First-principles data

At the r2SCAN meta-GGA level, tetragonal Au4Ba2Ge3Sb [P-4m2] shows a unscreened plasma energy of free electrons of 4.24 eV, a least unscreened plasma energy over polarisations of 2.93 eV, a lowest plasmon of 11.64 eV, a plasmonic quality −ε1/ε2 at 633 nm of 0.14, a sunlight absorbed by an opaque piece of 41 % and a daylight through a 10 nm film of 34 %.
At the r2SCAN+SOC level, monoclinic AgBr6K2Tl3 [C2/m] shows a r2SCAN gap with the coupling of 2.75 eV.
At the r2SCAN+rVV10 level, orthorhombic CeKTe3Zn [Cmcm] shows a mean Bader basin volume (K) of 22.7 Å³, a mean Bader basin volume (Ce) of 22.3 Å³, a mean Bader basin volume (Zn) of 16.9 Å³ and a mean Bader basin volume (Te) of 47.8 Å³.
Experiment gives unstrained BeO (P63mc) a volume of 6.90 Å³/atom (diffraction). According to r2SCAN meta-GGA, bromellite (BeO) (-2% biaxial strain parallel to (10-10)) has a volume of 6.6 Å³ per atom.
According to r2SCAN meta-GGA, orthorhombic Bi2GePd6 [Immm] has a colour CIELAB (L*) of 80, a colour CIELAB (a*) of 1, a colour CIELAB (b*) of 5 and a colour CIELAB (C*) of 5.
According to r2SCAN meta-GGA, orthorhombic Ir3Mg2Si [Cmmm] has a shear modulus of 113 GPa, a Young's modulus of 283 GPa, a Poisson ratio of 0.25, a density of 13 g/cm³, a hydrostatic bulk modulus of 190 GPa and a universal anisotropy index of 0.09.
At the HSE06 hybrid DFT level, antiperovskite NPSr3 [Pm-3m] shows a calculated band gap of 1.30 eV.
At the rev-vdW-DF2 level, monoclinic BiSe2 [C2/m] shows a formation energy of -0.29 eV per atom.
According to r2SCAN meta-GGA, monoclinic O8Ta3Zn2 [C2/m] has a mean distance from the Zn site to its 6 nearest neighbours of 2.256 Å.
According to r2SCAN+rVV10, a (130) slab of orthorhombic Se4Sn2Zr [Pbam] has a surface energy of 0.23 J/m².
According to r2SCAN+rVV10 with HSE06 band edges, the In (110) [I4/mmm]/MgGeAs2 (110) [I-42d] interface (remark: this method failed a lab check: a barrier's change between two metals on one substrate) has an electron barrier of 0.74 eV and a hole barrier of 0.77 eV.
According to r2SCAN+U shifted to the HSE06 gap, monoclinic AlCa4Mn3O10 [Pm] has a calculated onset above band gap of 0.62 eV, an onset of direct absorption at 10 per μm of 2.81 eV, a direct absorption at 589 nm of 0.29 per μm and an efficiency of an ideal solar cell 0.5 μm thick by direct absorption of 12.5 %.